DFT results

Formula; Space group; System; Method; Computed band gap [eV]; expt.
NpHgK₂Cl₆; No. 146; -; r2SCAN+rVV10; 1.64; -
AuBa₂P; No. 225; -; GGA-PBEsol; 0.57; -
GaCuTeS; No. 24; -; DD-RSH-CAM with spin-orbit coupling; 1.46; -
Pt₅Nb; No. 65; -; r²SCAN; 0.00; -
Bi₂Ba₃TeO₉; No. 165; -; HSE06, corrected for spin-orbit coupling; 2.25; -
FeNb2O6; P42/mnm; -; HSE; 1.83; FeNb2O6 (columbite, Pbcn): optical gap 2.08 eV (Fe2+ to Nb5+ charge-transfer transition)
Pb₃CaCl₄F₄; No. 99; -; HSE; 4.78; -
Ge; No. 96; +3% biaxial strain parallel to (100); mBJ; 0.55; -
ZnPbO3; R32; -; HISS; 1.91; -
tetragonal MoB; -; under uniaxial strain of -4.5% in the [001] direction, other dimensions fixed; DFT-LDA; 0.00; unstrained MoB (α, I41/amd): band gap 0 eV (metallic, no gap)
Zn₂NiY₃; No. 10; -; GGA-PBEsol; 0.00; -
C₁₂H₈Ag₂N₄; No. 15; -; HSE; 3.30; -
BiYLa (100) surface; No. 129; film thickness 4.6 Å; HSE; 0.00; -
CuLiTe; No. 216; -; HSEsol; 2.16; -
Ga₃CuLa; No. 107; -; WC; 0.00; band gap 0 eV (a metal, no gap)
RbKN2F; C2/m; -; HSE; 0.00; -
RbLi2F3; I4/mmm; -; evGW@r2SCAN; 12.72; -
forsterite (Mg₂SiO₄); No. 62; -; r2SCANh; 6.62; band gap 8.8 eV (forsterite, olivine, approximate)
Al₉Ga₃SrO₁₉; No. 194; -; HSE; 5.32; -
CrF₄; No. 15; -; HSE; 3.29; -
Ga₂Mg₂Se₂S₃; No. 1; -; G0W0 with spin-orbit coupling; 3.88; -
GePbC; No. 119; -; r²SCAN; 0.00; -
AgHgSI; Pmma; +2.4% biaxial strain in the (001) plane; GW (G₀W₀@r2SCAN); 2.42; -
GaBr₂; No. 164; -; r2SCAN+rVV10; 0.00; -
K3AuO2; P42/mnm; -; HSE; 3.56; -
LiMg2AlO4; I-42m; -; HSE; 5.93; -
C₈H₁₀Cl₂N₆Zn; No. 15; -; HSE; 3.93; -
Sc₈CAs₃Te₄; No. 166; -; r²SCAN; 0.00; -
AgAuHf; -; film, in (110) orientation,, thickness ~8 Å, Cu replacing the outermost Ag atoms; r²SCAN; 0.00; -
AcPO; No. 63; -; HSE; 0.00; -
CaTe₃O₈; No. 84; -; DD-r2SCANH with spin-orbit coupling; 4.40; -
BaS; No. 194; strained +2.25% in shear between [0001] and [112̄0]; GGA-PBEsol; 1.76; unstrained BaS (NaCl type, Fm-3m): band gap 3.81 eV (single crystal, 2 K, indirect, X conduction band to Γ valence band)